* UOs2Zn20 [Fd-3m]: DFT-r2SCAN calculated band gap with spin-orbit coupling 0.00 eV
* FeCoGe4 [No. 140]: DFT-r2SCAN elastic constant (C11) 241 GPa, elastic constant (C12) 30.2 GPa, elastic constant (C13) 67.4 GPa, elastic constant (C33) 247 GPa, elastic constant (C44) 35.3 GPa, elastic constant (C66) 74.9 GPa
* C7H9N3O2 [No. 2]: r2SCAN+rVV10 shifted to the HSE06 gap onset of direct absorption at 10 per μm 3.85 eV, direct absorption at 589 nm 0.00 per μm, efficiency of an ideal solar cell 0.5 μm thick by direct absorption 0.6 %
* Ba5N4 [No. 64]: DFT-r2SCAN calculated band gap 0.53 eV
* BiGaSbO6 [No. 163]: DFT-r2SCAN electrons per atom (filled shells, Ga 4p) 0.7, band centre from the Fermi level (filled shells, Ga 4p) -4.34 eV, electrons per atom (filled shells, Sb 5s) 0.7, band centre from the Fermi level (filled shells, Sb 5s) -8.45 eV, electrons per atom (filled shells, Sb 5p) 1.0, band centre from the Fermi level (filled shells, Sb 5p) -5.09 eV
* Bi2S6O21 [P-1], interstitial Li, in the growth that favours it most: r2SCAN+rVV10 with HSE06 band edges formation energy with Fermi level at valence band top (charge +1) -2.24 eV, formation energy with Fermi level at valence band top (charge 0) 2.56 eV
* CaScAg4 [No. 65]: DFT-r2SCAN unscreened plasma energy of free electrons 4.53 eV, least unscreened plasma energy over polarisations 4.33 eV, lowest plasmon 7.70 eV, plasmonic quality −ε1/ε2 at 633 nm 0.14, sunlight absorbed by an opaque piece 45 %, daylight through a 10 nm film 34 %
* Co5NiGe3 [No. 62], double counting: fixed, bands: pbesol, kelvin: 600: PBEsol+DMFT at 600 K with a fixed double counting magnetic ions' share of the states at the poorer edge of the gap by DMFT, taken as 0 if there is no gap or a wide band sets it 0.00 %
* Bi2CuSbO6 [P21/c], N on O's site, site 4e at 0.36 0.05 0.23, in the growth that favours it most: r2SCAN with HSE06 band edges (remark: further charges may be stable) formation energy with Fermi level in mid gap 2.30 eV
* plutonium diantimonide [No. 64], (110) surface plane, t_film = 4.3 Å: DFT-PBEsol density of states within about 0.4 eV of the Fermi level 2.427 states/eV per atom, spin polarisation near the Fermi level 88.71 %, largest spin moment on one atom 4.925 μB
* BaV3O8 [No. 11], for T = 300 K: r2SCAN+U median speed (heat carriers) 2.1 km/s
* titanium trisulphide [No. 11]: r2SCAN+D4 volume 18.7 Å³/atom; vs observed: volume 18.12 Å³/atom (293 K, diffraction)
* TaMo2W3Al2 [C2], -1% biaxial strain in the (001) plane: DFT-r2SCAN lattice constant a 6.986 Å, lattice constant b 6.987 Å, lattice constant c 5.044 Å, density 13.20 g/cm³, mean distance to the nearest neighbour 2.555 Å, shortest distance from Mo to its first shell of neighbours 2.468 Å
* sodium zinc arsenate [No. 82], aluminum-on-zinc substitution (Al_Zn), 1 of 5 replaced: DFT (LDA) calculated widest gap near the Fermi level 2.932 eV, calculated gap between filled and empty levels 0.000 eV
* ordered Hf0.75Zr0.25N [No. 221]: DFT-r2SCAN shear modulus 165 GPa, Young's modulus 413 GPa, Poisson ratio 0.25, density 12.1 g/cm³, hydrostatic bulk modulus 278 GPa, universal anisotropy index 0.50
* Ba2Pt3ZnSn4 [No. 115]: DFT-r2SCAN density 9.52 g/cm³
* Ni5Pd2 [No. 72]: DFT-r2SCAN formation energy 0.10 eV/atom
* V6IrGe [Pm-3]: rVV10 density of states within about 0.2 eV of the Fermi level 1.130 states/eV per atom
* Ba2CoNi4Ge4 [No. 12]: DFT-r2SCAN quadrupole coupling size (Co) 96.7 MHz, highest NQR line (Co) 20.7 MHz
* 2H-tungsten(IV) selenide, hydrogen-vacancy pair (H_i–V_W): DFT-HSE06 net spin moment (charge -2) 1 μB
* ordered Ag2Si0.5Ge0.5Se0.5S2.5 [No. 8]: vdW-DF3-opt1 density of states within about 0.4 eV of the Fermi level 0.101 states/eV per atom
* Ca2NiGe3 [No. 25]: DFT-r2SCAN elastic constant (C44) 24.1 GPa, elastic constant (C55) 52.1 GPa, elastic constant (C66) 32.6 GPa
* Ni7Pt2 [No. 12]: DFT-r2SCAN formation energy -0.07 eV/atom
* AgTi4S8 [No. 216]: DFT-r2SCAN mean Bader charge (Ag) 0.50 e, mean Bader charge (Ti) 1.85 e, mean Bader charge (S) -0.99 e